Simulation summary

HSE06 hybrid DFT gives BaAl2O4 in I-4 a calculated least direct gap of 5.86 eV. When BaAl2O4 (P63) is measured, the band gap is 5.8 eV (approximate).

HSE06 hybrid DFT predicts that stannite Cu₂CdGeTe₄ has a calculated least direct gap of 0.74 eV.

HSE06 hybrid DFT gives CaAl₂O(BO₃)₂ in P6̄ a calculated least direct gap of 6.62 eV.

HSE06 hybrid DFT gives TlBr in I4₁/a a calculated least direct gap of 3.25 eV. Experiment gives TlBr (CsCl structure, Pm-3m) a smallest direct gap of 3.02 eV (4.2 K, X6+ to X6-).

DFT (PBE) gives Na2SnO3 in C2/m a calculated least direct gap of 2.62 eV. When Na2SnO3 (C2/c) is measured, the band gap is 4.2 eV (powder, diffuse reflectance at room temperature).

HSE06 hybrid DFT predicts that β-B₂O₃ has a calculated least direct gap of 10.89 eV.

HSE06 hybrid DFT predicts that Rb3Ga4AsBr12 in I23 has a calculated least direct gap of 4.28 eV.

HSE06 hybrid DFT predicts that NaAgCu₂Se₂ in P4/nmm has a calculated least direct gap of 0.16 eV.

HSE06 hybrid DFT gives inverse spinel NiCo₂O₄ in Imma a calculated least direct gap of 1.64 eV, a density of 5.99 g/cm³ and an energy above competing phases of 50 meV/atom. Experimentally, NiCo2O4 (spinel, Fd-3m) has a density of 6.015 g/cm³ (X-ray density).

HSE06+D3 gives Li6NI3 in R-3 a calculated least direct gap of 3.96 eV, a density of 3.70 g/cm³ and an energy above competing phases of 36 meV/atom.

DFT (PBE) gives HfGeO₄ in Cmcm a calculated least direct gap of 3.30 eV.

HSE06 hybrid DFT predicts that LiOH in P1 has a calculated least direct gap of 6.52 eV.

HSE06 hybrid DFT predicts that vacancy-ordered double perovskite Cs2TcCl6 in Fm-3m has a calculated least direct gap of 3.35 eV.

r²SCANh predicts that galena (PbS) in Fm-3m has a calculated least direct gap of 1.02 eV and a density of 7.47 g/cm³. In experiments on it, the smallest direct gap is 0.41 eV (rocksalt, 300 K, direct) and the density is 7.4 g/cm³ (galena).

HSE06 hybrid DFT gives Cu2ZnHfTe4 in P-42m a calculated least direct gap of 1.90 eV.

r2SCAN meta-GGA predicts that Tl₂ScS₂Cl in P2₁/m has a calculated least direct gap of 2.18 eV.

HSE06 hybrid DFT gives TlAg₂AlSe₄ in I4̄ a calculated least direct gap of 1.02 eV.

HSE06 hybrid DFT predicts that UO₂Br₂ in Cmmm has a calculated least direct gap of 3.13 eV.

HSE06 hybrid DFT gives TlSb₄F₁₃ in I4̄ a calculated least direct gap of 6.15 eV.

r²SCAN+rVV10 gives ordered Ba₀.₅Ca₀.₅Cl₄ in C2/m a calculated least direct gap of 3.01 eV.

HSE06 hybrid DFT predicts that AgBiS₂ in P3̄m1 has a calculated least direct gap of 1.83 eV.

r²SCAN+rVV10 predicts that B₇O₄ in P3̄m1 has a calculated least direct gap of 1.96 eV.

HSE06 hybrid DFT predicts that NaUN2 in R-3m has a calculated least direct gap of 2.58 eV and a density of 8.01 g/cm³.

r2SCAN meta-GGA predicts that Li₂CaMgN₂ in P2₁/m has a calculated least direct gap of 2.39 eV.

HSE06 hybrid DFT predicts that RbI2Br in Pnma has a calculated least direct gap of 2.79 eV and a calculated band gap with spin-orbit coupling of 2.54 eV.

r²SCAN+rVV10 gives SrMn₂O₄ in P2₁/m a calculated least direct gap of 1.88 eV.

r²SCAN+rVV10 gives KTh2N3 in P-3m1 a calculated least direct gap of 1.80 eV.

r²SCAN+D4 predicts that HfNb₂Br₆ in P1 (treated as non-magnetic) has a calculated least direct gap of 0.97 eV.

HSE06 hybrid DFT predicts that AgAu₃O₄ in C2/m has a calculated least direct gap of 1.95 eV.

HSE06 hybrid DFT predicts that WO₂I₂ in C2/c has a calculated least direct gap of 0.55 eV.

HSE06 hybrid DFT gives LiLuF₄ in I4/mcm a calculated least direct gap of 9.59 eV. In the lab, LiLuF4 (scheelite, I41/a) shows a band gap of 11.0 eV.

r2SCAN meta-GGA gives BaSn₄Ta₄O₁₅ in Cm a calculated least direct gap of 2.70 eV.